DFT results

| Crystal | Symmetry | System | Functional | Remark | Result | experiment |
|---|---|---|---|---|---|---|
| Nb₃Se | Pm-3n, #223 | - | vdW-DF3-opt1 | - | DOS near EF (about ±0.4 eV) 0.584 states/eV per atom; maximum zone-centre vibrational frequency of the computational cell 279.1 cm-1 | - |
| Na₂Ni₂NpTe₄ | C2/m, #12 | - | r2SCAN+rVV10 | - | plasma frequency 1.87 eV; rms Fermi velocity ⟨v_F²⟩^(1/2) 2.88 ×10⁵ m/s; ρ0λ product 45.9 ×10⁻¹⁶ Ω m²; smallest intraband plasma frequency 0.76 eV; maximum plasma frequency 2.73 eV; electrical resistivity times electron mean free path (ρ·λ) for transport along the best axis 24.8 ×10⁻¹⁶ Ω m² | - |
| Sb₄(P₂Se₆)₃ | P2₁/c, #14 | H at an interstitial site, in the growth that favours it most | r2SCAN+rVV10 with HSE06 band edges | - | ΔHf (EF = E_VBM + Eg/2) 1.14 eV | - |
| C₅H₁₂ClN₃O₂ | P2₁, #4 | - | r2SCAN+rVV10 shifted to the HSE06 gap | - | n (λ = 589 nm, E at 38° to c) 1.59; index of refraction at 31° to the a-axis for a wavelength of 589 nm 1.66; refractive index at 589 nm for light polarized along b 1.72 | - |
| hexagonal ZnS | - | - | r²SCAN | - | elastic stiffness constant C11 128 GPa; elastic stiffness constant C12 58.8 GPa; elastic stiffness constant C13 44.8 GPa; elastic stiffness constant C33 152 GPa; elastic stiffness constant C44 29.6 GPa | C11 = 131.2 GPa, C12 = 66.3 GPa, C13 = 45 GPa (single crystal, ultrasonic), C33 = 140 GPa (single crystal, ultrasonic), C44 = 28.6 GPa |
| BiSb₂ | P-3m1, #164 | - | r2SCAN+rVV10 | - | average Bader charge of Bi 0.11 e; average Bader charge of Sb -0.05 e | - |
| SrPbCl4 | R-3m | 1 + 1 superlattice | r²SCAN | - | conduction-band effective mass 0.76 m0 | - |
| Ga4AlP2Bi3 | R3m | - | r2SCAN+rVV10 | - | DOS near EF (about ±0.2 eV) 0.075 states/eV per atom | - |
| LaPd₅Ga₂ | Immm, #71 | - | r²SCAN | - | bare Drude plasma energy 4.31 eV; lowest of the three principal unscreened plasma energies 3.54 eV; lowest-energy plasmon 22.27 eV; plasmonic quality factor −ε1/ε2 at 633 nm 0.06; solar absorptance at zero transmittance 40 %; visible transmittance T_vis at a film thickness of 10 nm 20 % | - |
| YNiO2 | P4/mmm | on the lattice of LaNiO2 | PBEsol+DMFT | - | long-time d-shell moment in the paramagnet (maximum over sites) 0.780 Bohr magnetons; instantaneous d-shell moment (maximum over sites) 1.081 Bohr magnetons | - |
| CrNb₁₂O₁₀ | I4mm, #107 | double counting: following, bands: pbesol, kelvin: 600 | PBEsol+DMFT at 600 K, paramagnetic | - | calculated paramagnetic-phase band gap from dynamical mean-field theory 0.0 eV; DMFT mass enhancement 1/Z 1.17; DMFT-calculated electronic heat capacity coefficient per f.u. 29.4 mJ/(mol K²); DMFT persistent local moment 0.41 Bohr magnetons; instantaneous local moment from dynamical mean-field theory 2.07 Bohr magnetons | - |
| wurtzite CdSe | P63mc | -0.75% uniaxial strain along [11-20] | TPSSh | - | calculated band gap 1.4 eV | unstrained CdSe (P63mc): band gap = 1.74 eV (300 K) |
| RuSe₂ | P2₁/m, #11 | - | HSE06 | - | calculated smallest direct band-gap energy Eg,dir 0.68 eV; calculated band gap with SOC 0.37 eV; calculated min. direct gap (incl. SOC) 0.71 eV | RuSe2 (Pa-3): band gap = 0.9 eV |
| LuZnGe | P6₃/mmc, #194 | - | r²SCAN | doubtful: it relaxed to a cell whose proportions differ from the given one's by over 8%; without LO-TO splitting | highest Γ-point phonon frequency 286 cm-1 | - |
| Zn2(SeO3)Cl2 | P21/c | - | r2SCAN+rVV10 | - | shortest Se–O bond length 1.71 Å; shortest Zn–O bond length 1.97 Å; shortest Zn–Cl bond length 2.21 Å | - |
| RbPt2S3 | P-3m1 | - | r2SCAN+rVV10 | - | E above hull 0.0 meV atom⁻¹; cohesive energy per atom 4.51 eV per atom; crystallographic density Dx 6.61 g cm⁻³; ΔEf with SOC -0.774 eV per atom | - |
| Ba₂Sn₃O₈ | C2/m, #12 | self-localized electron | r²SCAN | no self-trapped carrier was found | trapping energy 0.00 eV | - |
| ZrTiCo | Imma, #74 | - | r²SCAN | - | cell volume per atom 16 Å3/atom | - |
| CaLaSe₂ | P4/mmm, #123 | - | r2SCAN+rVV10 | metallic, and in good metals electrons carry most of the heat | electronic thermal conductivity at 300 K from the Wiedemann–Franz law (r2SCAN) 40 W m⁻¹ K⁻¹; ratio of bulk modulus to shear modulus 1.73; vl 4.73 km s⁻¹; transverse speed of sound 2.70 km s⁻¹; average elastic wave velocity vm 3.00 km s⁻¹; Debye characteristic temperature 297 K; minimum lattice thermal conductivity 0.62 W m⁻¹ K⁻¹ | - |
| xenotime-type DyAsO₄ | - | free carriers (electrons) | HSE06 | - | maximum S²σ/τ at 300 K 2.7 ×10¹⁰ W/(m K² s); maximum S²σ/τ at 600 K 7.6 ×10¹⁰ W/(m K² s); maximum S²σ/τ at 900 K 14 ×10¹⁰ W/(m K² s) | - |
| AlBiTe | Pnma, #62 | on the lattice of InBiTe | TASK | - | calculated band gap 1.4 eV | - |
| Y₃Pt₄Ga₄ | Immm, #71 | - | r²SCAN | - | R(450 nm) 47 %; R(550 nm) 49 %; R(633 nm) 58 %; R(650 nm) 59 % | - |
| Na₂PtIr₂S₆ | C2/m, #12 | - | r²SCAN | - | Na-site Vzz -0.113 ×10²¹ V/m²; sodium electric field gradient (EFG) asymmetry parameter 0.30; magnitude of the Na quadrupole coupling constant 0.284 MHz; position of the highest-frequency peak in the sodium NQR spectrum 0.144 MHz | - |
| ZrFe | Pm-3m, #221 | - | r²SCAN | - | average volume of zirconium atoms by Bader partitioning 14.4 Å³; average volume of iron atoms by Bader partitioning 17.9 Å³ | - |